Computed values

According to DFT-r2SCAN, ScIr3B in Pm-3m, No. 221 has a Tc (μ* = 0.10) of 0.43 K and a Tc (μ* = 0.16) of 0.00 K.

At the WC level, Fe7Al2 in P-3m1 shows a DOS near EF (about ±0.2 eV) of 0.899 states/eV per atom, a spin polarisation near the Fermi level of -16.27 % and a max. atomic spin moment ms of 2.266 Bohr magnetons.

At the B3LYP level, tetragonal uranium disilicide shows an atomic volume of 20.0 Å3/atom. When it is measured, the volume is 18.14 Å³/atom (diffraction).

According to DFT-r2SCAN, RuAs3 in P-1, No. 2 has a distance to the convex hull of 27 meV atom⁻¹, an atomization energy per atom of 4.04 eV per atom and a density of 7.39 g/cm^3.

At the DFT-r2SCAN level, LaAg3F6 in P21/c shows a silver 4d occupation number per atom of 9.9, a centroid of the occupied Ag 4d PDOS (E_VBM = 0) of -1.26 eV, a lanthanum 5d occupation number per atom of 0.9, a centroid of the occupied La 5d PDOS (E_VBM = 0) of -3.95 eV, a lanthanum 4f occupation number per atom of 0.2 and a centroid of the occupied La 4f PDOS (E_VBM = 0) of -3.06 eV.

At the r²SCAN+rVV10 level, K2Pb2Te2S in C2/m shows an electric field gradient Vzz at Te of 12.9 ×10²¹ V/m², an EFG asymmetry parameter η at the Te site of 0.07, an electric field gradient Vzz at S of 8.26 ×10²¹ V/m², an EFG asymmetry parameter η at the S site of 0.58, a magnitude of the S quadrupole coupling constant of 13.9 MHz and a highest ν_NQR(S) of 7.31 MHz.

According to DFT-r2SCAN, a neutral hafnium-on-iron antisite defect (14-fold site) in Hf3TaFe4 in P4/mmm, No. 123 (32 atoms per supercell) (remark: doubtful) has an average outward displacement of the defect's nearest neighbors of 0.057 angstrom and a maximum host-atom displacement Δr_max of 0.098 angstrom.

According to r²SCAN, of the electrons alone, at long wavelengths, chalcopyrite copper gallium telluride has a birefringence of 0.003 and an optical refractive index of 3.418. When it is measured, the refractive index is 2.83 (at 2480 nm).

According to DFT-r2SCAN, Sr2IrO3 in Immm, No. 71 has a stiffness matrix element C44 of 62.1 GPa, a stiffness matrix element C55 of 51.2 GPa and a stiffness matrix element C66 of 44.7 GPa.

At the r²SCAN+rVV10 level, CdZn2Se3 in Cc shows a B0 of 63 GPa.

At the DFT-r2SCAN level, the (001) facet of ordered Sn0.25Ge0.5Si0.25 in I-42d, No. 122 (remark: may be polar) shows a surface energy of 1.01 J m⁻².

According to DFT-PBEsol, L12 TaIr3 in Pm-3m, No. 221 has a DOS near EF (about ±0.4 eV) of 0.398 states/eV per atom, a VRH shear modulus G of 230.2 GPa, a Young's modulus (Voigt–Reuss–Hill average) of 569.0 GPa, an elastic stiffness constant C11 of 588.9 GPa, an elastic stiffness constant C12 of 244.4 GPa and an elastic stiffness constant C44 of 279.4 GPa.